Computed values

According to r2SCAN meta-GGA, La3YPd12 (P4/mmm) has a number of electrons in occupied 5d states per La atom of 2.2, a mean energy of the filled lanthanum 5d states measured from the Fermi level of -2.97 eV, a number of electrons in occupied 4f states per La atom of 0.3, a mean energy of the filled lanthanum 4f states measured from the Fermi level of -2.45 eV, a number of electrons in occupied 4d states per Y atom of 1.9 and a mean energy of the filled yttrium 4d states measured from the Fermi level of -2.81 eV.
At the r2SCAN+rVV10 level, tetragonal ZrO₂(001) grown on bcc Nb(100) (remark: this method missed its lab check) shows a static εzz of the film (z along the normal) of 17.5.
At the r2SCAN+rVV10 level, Ba2LuS3Br (P4/nmm) shows an unsigned quadrupole coupling constant (QCC) of Br of 9.55 MHz and a highest-frequency Br NQR line of 4.77 MHz.
According to r2SCAN meta-GGA, SnScLa₂O (P4/mmm) has a bulk modulus B0 of 70 GPa.
According to r2SCAN meta-GGA, Pt3Al7 (Im-3m) has a formation energy per atom of -0.81 eV per atom.
According to r2SCAN+rVV10, an excess electron self-trapped as a small polaron in tetragonal barium tetrafluorostannate has a trapping energy E_trap of 0.48 eV, an energy level below the conduction band minimum of 1.93 eV, an energy cost of the lattice distortion of 1.45 eV and a hopping barrier of 0.09 eV.
At the r2SCAN meta-GGA level, BaPt2Al5 (Immm) shows a Tc (μ* = 0.10) of 2.9 K and a Tc (μ* = 0.16) of 1.3 K.
At the HSE06+D3 level, beryllium polonide (BePo) (F4̄3m) shows a theoretical smallest direct band-gap energy Eg,dir of 2.87 eV, a bandgap calculated with spin–orbit coupling (SOC) of 1.22 eV, a density of 7.67 g cm⁻³ and an energy above the convex hull of competing phases of -86 meV/atom. In experiments on it, the density is 7.3 g/cm³ (sphalerite).
According to HISS, CoAg₂GeSe₄ (Pmn2₁) (remark: not the ground state) has a cell volume per atom of 24.8 A^3/atom.
According to r2SCAN+rVV10, MnBi₄Se₇ (Cm) has an electron DOS mass mde of 0.51 mₑ, a 300 K effective density of conduction-band states NC of 9.1e+18 cm^-3, a ΔE to next CB (same spin) of 0.13 eV, a hole effective mass mh* of 1.3 mₑ, a hole density-of-states effective mass of 1.9 mₑ and a 300 K effective density of valence-band states NV of 6.7e+19 cm^-3.
According to r2SCAN meta-GGA, Al₈PdTi₂ (P4/mmm) has a wavelength of the reflectance dip of 390 nm and a reflectance at the dip of 49 %.
At the r2SCAN meta-GGA level, thorium dioxide (ThO₂) (Fm3̄m) (P = 3 GPa) shows a wavenumber of the lowest-lying optical phonon at the Brillouin zone centre (negative if imaginary) of 284.8 cm⁻¹, a mean phonon thermal conductivity κph at a temperature of 300 K of 19.02 W/m-K and an orientation-averaged phonon thermal conductivity at room temperature for isotopically pure material of 19.03 W/m-K. Measurements on ThO2 (Fm-3m) at ambient pressure find a thermal conductivity of 14 W/(m K) (300 K).